Simulation summary

r²SCAN+rVV10 run on ZrSnS2Se2 (C2/m) finished: calculated band-gap energy = 0.22 eV
HSE06 run on Ba2Zn2PBiO (P1) finished: calculated band-gap energy = 0.80 eV
LDA run on TiSiC2 (R3m), +2% (0001) biaxial strain finished: calculated band-gap energy = 1.01 eV
HSE06 run on Fe4Ga3 (I4/mmm) finished: calculated band-gap energy = 0.00 eV
r2SCAN run on MgPt5As (P4/mmm) finished: calculated band-gap energy = 0.00 eV
PBE0 run on MgZn2S2Se (I-4m2), applied [110]–[001] shear of +2.25% finished: calculated band-gap energy = 3.74 eV
HSE06 run on chalcopyrite silver selenogallate (I-42d), +2.4% [110] uniaxial strain finished: calculated band-gap energy = 1.39 eV; vs lab value: unstrained AgGaSe2 (I-42d): band gap 1.79 eV
PBEsol run on Mg2ZnGe2O7 (P-421m) finished: calculated band-gap energy = 2.22 eV